DFT results

* Co6CuAg in Pmm2: PBEsol+DMFT Sommerfeld coefficient γ 291.04 mJ/(mol K²)
* SrPtAs in P6̄m2, no. 187: r²SCAN E_hull 7 meV per atom, E_coh 4.61 eV/atom, electronic density of states at the Fermi level N(EF) 0.48 per eV per atom, unrenormalised electronic heat capacity coefficient 3.39 mJ/(mol K²), volumetric mass density 8.37 g/cm³, ΔHf (incl. SOC) -1.130 eV/atom [lab value: SrPtAs (P63/mmc): Sommerfeld coefficient = 7.32 mJ/(mol K²)]
* Zr2Se3S3 in Pm: r²SCAN+rVV10 vibrational entropy at 50 K 22.4 J/(mol K), vibrational entropy at 100 K 77.6 J/(mol K), vibrational entropy at 200 K 176.0 J/(mol K), vibrational entropy at 298 K 245.6 J/(mol K), vibrational entropy at 600 K 378.4 J/(mol K), vibrational entropy at 1000 K 479.2 J/(mol K)
* Fe₇Al in Fm3̄m, no. 225: r²SCAN E_hull 80 meV per atom, E_coh 4.55 eV/atom, electronic density of states at the Fermi level N(EF) 0.61 per eV per atom, unrenormalised electronic heat capacity coefficient 11.52 mJ/(mol K²), volumetric mass density 7.12 g/cm³
* Ti4Nb4Ir in I4/mmm, (110) surface, 13.6 Å film: PBEsol+DMFT Sommerfeld coefficient γ 37.080 mJ/(mol K²)
* Mg₅Rh₆Al in Immm, no. 71: r²SCAN E_hull 0.0 meV per atom, E_coh 4.34 eV/atom, electronic density of states at the Fermi level N(EF) 0.41 per eV per atom, unrenormalised electronic heat capacity coefficient 11.5 mJ/(mol K²), volumetric mass density 7.34 g/cm³
* Ti5P3 in Pnma: r²SCAN E_hull 22 meV per atom, E_coh 5.42 eV/atom, electronic density of states at the Fermi level N(EF) 0.56 per eV per atom, unrenormalised electronic heat capacity coefficient 10.48 mJ/(mol K²), volumetric mass density 4.70 g/cm³ [lab value: Ti5P3 (P63/mcm): density = 4.69 g/cm³ (crystal or theoretical maximum density)]
* GaAlVF6 in P312: r²SCAN+U constant-volume heat capacity (Cv, 50 K) 45.9 J/(mol K), constant-volume heat capacity (Cv, 100 K) 89.1 J/(mol K), constant-volume heat capacity (Cv, 200 K) 153.0 J/(mol K), constant-volume heat capacity (Cv, 298 K) 184.5 J/(mol K), constant-volume heat capacity (Cv, 600 K) 212.4 J/(mol K), constant-volume heat capacity (Cv, 1000 K) 220.5 J/(mol K)
* L12 PtNi₃ in Pm3̄m, no. 221, biaxially strained by +1% in the (001) plane: PBEsol+DMFT Sommerfeld coefficient γ 42.36 mJ/(mol K²)
* La4IrSe3 in Cmmm: r²SCAN+rVV10 E_hull 21 meV per atom, E_coh 5.96 eV/atom, electronic density of states at the Fermi level N(EF) 0.77 per eV per atom, unrenormalised electronic heat capacity coefficient 14.64 mJ/(mol K²), volumetric mass density 7.23 g/cm³, ΔHf (incl. SOC) -1.878 eV/atom
* Sr₃Pd₆As₄P₂ in Immm, no. 71: r²SCAN E_hull 0.0 meV per atom, E_coh 4.08 eV/atom, electronic density of states at the Fermi level N(EF) 0.37 per eV per atom, unrenormalised electronic heat capacity coefficient 12.9 mJ/(mol K²), volumetric mass density 7.28 g/cm³
* Pt₃Cu₄Au₂ in C2/m, no. 12: r²SCAN E_hull 44 meV per atom, E_coh 4.48 eV/atom, electronic density of states at the Fermi level N(EF) 0.35 per eV per atom, unrenormalised electronic heat capacity coefficient 7.38 mJ/(mol K²), volumetric mass density 16.05 g/cm³, ΔHf (incl. SOC) -0.097 eV/atom